DFT results

We ran r²SCAN+rVV10 on C11H14ClNO3S in P-1 and found that its hole mass 13° off [01$\bar{1}$] is 4.0 m₀, its effective mass of holes at 11° to the a-axis is 26 m₀ and its hole mass 4° off [1$\bar{1}$$\bar{1}$] is 40 m₀. When PdIn in Pm-3m (+3.6% biaxial strain in the (110) plane, other dimensions held) is calculated with GAM, the theoretical band-gap energy is 0.00 eV. In the lab, unstrained PdIn (B2, Pm-3m) shows a band gap of 0 eV (a metal, no gap). When CuBr(110) [F$\bar{4}$3m] on Au$_{2}$O$_{3}$(110) [Fdd2] is calculated with r²SCAN+rVV10, the shortest distance across the interface is 1.78 angstrom. We ran r²SCAN with HSE06 band edges on a vanadium vacancy in maricite-type AgMgVO$_{4}$ (in equilibrium with the phases into which the crystal would decompose) (remark: further charges may be stable) and found that its energy of defect formation with the Fermi level at the gap centre is 3.68 eV. We ran r²SCAN on VGaSn in Pnma and found that its average Bader volume of V is 12.6 Å^3, its average Bader volume of Ga is 18.0 Å^3 and its average Bader volume of Sn is 26.5 Å^3. We ran r²SCAN+rVV10 on Sr$_{2}$SnS$_{4}$ in Ama2 and found that its constant-volume specific heat (Cv, 298 K) is 0.383 J/g·K. When Ni5SnSb in P4/mmm is calculated with GGA-PBEsol, the resistivity ρ at 300 K is 15.1 uOhm cm. We ran r²SCAN on Cs$_{2}$TlYF$_{6}$ in Fm$\bar{3}$m and found that its theoretical lowest direct bandgap including spin-orbit interaction is 5.14 eV. When interstitial Si in chalcopyrite ZnSiAs2 in I-42d is calculated with r²SCAN with HSE06 band edges, the number of unpaired electrons (q = +2) is 0.00, the number of unpaired electrons (q = 0) is 0.00, the number of unpaired electrons (q = -1) is 1 and the number of unpaired electrons (q = -2) is 0.00. We ran r²SCAN on Sc$_{2}$CoIr in P4/mmm and found that its plasma energy is 4.00 eV, its rms Fermi velocity ⟨v_F²⟩^(1/2) is 6.44 ×10⁵ m/s, its ρλ is 20.8 ×10⁻¹⁶ Ω m², its minimum plasma frequency is 3.58 eV, its largest principal plasma frequency is 4.73 eV and its product of resistivity and electron mean free path along the most favourable axis is 15.9 ×10⁻¹⁶ Ω m². When RbCdYBr$_{5}$Cl in P1 (+1% uniaxial strain along [001]) is calculated with HSE06+BSE, the ground-state direct-exciton binding energy is 0.987 eV, the photon energy of the first optically allowed exciton resonance is 3.683 eV and the refractive index at λ = 589 nm from the Bethe–Salpeter equation is 1.943. When gamma-TiCu is calculated with HISS, the theoretical band-gap energy is 0.00 eV. When K$_{2}$SrHgCl$_{6}$ in R3 is calculated with r²SCAN+rVV10 shifted to the HSE06 gap, the n(E ⊥ c) at 589 nm is 1.73 and the index of refraction for c-polarized light (589 nm) is 1.72. When Pd$_{5}$Co in P4/mmm is calculated with r²SCAN (remark: not the ground state), the average DOS within approximately ±0.4 eV of the Fermi level is 1.233 states/eV per atom, the maximum phonon frequency at Γ (simulation cell) is 243.8 1/cm and the maximum site-projected spin moment is 2.277 μ_B. When ZnMo$_{2}$O$_{4}$ in Fd$\bar{3}$m is calculated with r²SCAN+U, the largest atomic magnetic moment is 1.74 μ_B, the μ_0M_s is 0.00 T and the FM stabilisation energy against the most favourable competing order is -226 meV per magnetic atom. When MnSnMoO$_{6}$ in P4$_{2}$nm is calculated with r²SCAN+U, the V$_{zz}$(Mo) is -4.34 ×10²¹ V/m², the EFG asymmetry (Mo) is 0.66, the Mo quadrupolar coupling constant C$_{Q}$ (absolute value) is 2.31 MHz and the highest Mo NQR frequency is 0.647 MHz. We ran r²SCAN+U on CuZnV$_{2}$O$_{6}$ in C2/m and found that its density ρ is 5.24 g/cm^3, its energy relative to the most stable decomposition products is 237 meV atom⁻¹ and its N(E$_{F}$) is 0.30 per eV per atom. We ran a Pourbaix diagram (r²SCAN, with tabulated energies of ions and oxides) on baddeleyite-type titania (pH: 7) and found that its Pourbaix decomposition energy at pH 7 and 1.23 V is 0.00 eV/atom, its proportion of atoms other than O and H forming aqueous or gaseous species at 1.23 V and pH 7 is 0.00 % and its Pilling–Bedworth ratio for the O-containing solids formed at pH 7 and 1.23 V is 0.0. When Hf$_{2}$Pd in I4/mmm is calculated with DFT-LDA (remark: doubtful: the cell isn't fully relaxed), the average DOS within approximately ±0.2 eV of the Fermi level is 1.565 states/eV per atom and the avg. Fermi velocity v$_{F}$ is 2.556 10⁵ m/s. When La$_{2}$CoZnC in P4/mmm is calculated with r²SCAN, the maximum integrated spin magnetization within an atomic sphere is 1.25 μ_B. When ThTe(100) [Pm$\bar{3}$m]/PbSe(100) [Fm$\bar{3}$m] is calculated with r²SCAN+rVV10 with HSE06 band edges (remark: this method failed a lab check: a barrier's change between two metals on one substrate), the E$_{F}$ − E$_{v}$ at the interface is 0.402 eV. We ran HSE on CdH$_{2}$SBr$_{2}$ in Cmc2$_{1}$ and found that its theoretical band-gap energy is 3.96 eV. When Ba$_{2}$CuAu in P6$_{3}$/mmc (-1.5% uniaxial strain along [1-100]) is calculated with HSE, the theoretical band-gap energy is 0.00 eV. When Li$_{6}$YLuSb$_{4}$ in C2/m is calculated with HSE, the formation energy from the elements is -0.95 eV/atom.